Calculated properties

r²SCANh run on α-zinc metaphosphate finished: V/N = 11.3 Å3/atom; vs measured: volume 11.31 Å³/atom (diffraction)
r²SCAN run on NiMnTi2N4 [I-4m2] finished: V/N = 9.3 Å3/atom